Calculated properties

[r2SCAN] RbTiF5 (Imma): energy above the ground-state hull = 29 meV per atom, cohesive energy = 4.97 eV atom⁻¹, ρ = 3.11 g/cc
[HSE06] wolframite-type magnesium tungstate (P2/c), O(1s) photoemission peak: VBM-referenced binding energy (BE) = 526.62 eV
[r2SCAN+U] BaMgFeF7 (P2_1/c): Vzz(Ba) = -5.08 ×10²¹ V/m², Ba quadrupolar asymmetry parameter ηQ = 0.92, Ba NQCC (absolute value) = 29.0 MHz, Ba NQR frequency ν_NQR (highest line) = 16.4 MHz, Vzz(Mg) = -1.21 ×10²¹ V/m², Mg quadrupolar asymmetry parameter ηQ = 0.10
[rVV10] Sn3TeSe5 (R3), (0001) plane strained biaxially by +1.5%: lowest Γ-point phonon frequency excluding acoustic modes (imaginary reported as negative) = 49.37 cm-1
[r2SCAN+U+rVV10] NiMnCl4 (P2/m): Vzz(Ni) = -0.27 ×10²¹ V/m², Ni quadrupolar asymmetry parameter ηQ = 0.58, Ni NQCC (absolute value) = 1.07 MHz, Ni NQR frequency ν_NQR (highest line) = 0.565 MHz, Vzz(Mn) = -0.94 ×10²¹ V/m², Mn quadrupolar asymmetry parameter ηQ = 0.99
[HSE06] BaAg2O4 (I4_1/a): ε∞ = 6.28, refraction index = 2.51, n_max − n_min = 0.525, reflectivity below the band gap = 0.184, electronic dipole polarizability = 16.1 Å³ per formula unit
[r2SCAN] Ti6ZnGa (Pm-3): electron-phonon resistivity at 300 K = 45 μΩ-cm
[r2SCAN+rVV10] Ba2NdPaAs4 (P2/m) (remark: 4f levels left out): energy above the ground-state hull = 4 meV per atom, ρ = 6.46 g/cc, formation energy with SOC = -1.468 eV atom⁻¹
[r2SCAN+rVV10] Ca2Bi2SiO4(PO4)2 (P1): modulus of rigidity = 29 GPa, Young's modulus E = 73 GPa
[HSE06] lithium zinc nitride (F-43m): calculated bandgap energy = 1.9 eV [observed: band gap = 1.91 eV (at an unstated temperature)]
[r2SCAN+rVV10] Rb4(O2)Br3 (C2/c): ⟨q_Bader⟩(Rb) = 0.85 e, ⟨q_Bader⟩(O) = -0.45 e, ⟨q_Bader⟩(Br) = -0.83 e
[r2SCAN] Hf2Ni4GaAl (P-3m1): Vzz(Hf) = -16.1 ×10²¹ V/m², Hf quadrupolar asymmetry parameter ηQ = 0.00, Hf NQCC (absolute value) = 1309 MHz, Hf NQR frequency ν_NQR (highest line) = 280 MHz, Vzz(Ga) = 11.3 ×10²¹ V/m², Ga quadrupolar asymmetry parameter ηQ = 0.00
[vdW-DF2] BaLa2O4 (Cmcm), uniaxial strain ∥ [100]: +1.5% (remark: doubtful): reciprocal of the direction-averaged inverse hole effective mass = 1.852 m0
[r2SCAN] zircon-type lutetium orthovanadate (I4_1/amd), excess electron self-trapped as a small polaron: self-trapping energy = 0.24 eV, level position below the CBM = 1.09 eV, lattice deformation energy = 0.85 eV, hopping activation energy Ea = 0.24 eV
[r2SCAN] Mg2Pt6B (Fm-3m): density of states at the Fermi energy including spin-orbit interaction = 0.46 per eV per atom, E_coh with spin-orbit coupling = 5.16 eV atom⁻¹
[TPSS] perovskite strontium ferrate(IV): volume = 11 Å³ per atom
[HSE06] ScCo3B (Pm-3m) (remark: doubtful): elastic stiffness coefficient c11 = 291.3 GPa, elastic stiffness coefficient c12 = 46.86 GPa, elastic stiffness coefficient c44 = -206.6 GPa
[r2SCAN] CrSbTe (P2_13), T = 600 K: cubic-to-harmonic force ratio in percent at classical thermal displacements = 24, 100 × τ_4ph⁻¹/τ_total⁻¹ for heat-carrying modes = 13, wave-like tunneling share of κL in percent = 2
[r2SCAN] Nb2W2Mo (010) (Fmm2), 6.8 Å thick layer: mean nearest-neighbour (NN) spacing = 2.727 Å, film thickness measured between the outermost atomic centers = 4.624 Å, minimum interatomic distance = 2.684 Å
[r2SCAN] BaIr2P2 (I4/mmm): energy below which phonons contribute half of the electrical resistivity at 77 K = 9.5 meV
[HISS+SOC] Cu6MgAl (Fm-3m): lowest Γ-point phonon frequency excluding acoustic modes (imaginary reported as negative) = 84.64 cm-1
[HSE06] Au8Ga2Sn (C2/m): calculated bandgap energy = 0.0 eV
[r2SCAN+U] K2WF7 (C2/c): magnitude of the spin contribution to the tungsten magnetic moment in the presence of SOC = 0.46 μ_B, net spin magnetic moment including spin–orbit interaction = 0.97 μB per formula unit
[HSE12s] calcium metagermanate wollastonite: calculated bandgap energy = 5.7 eV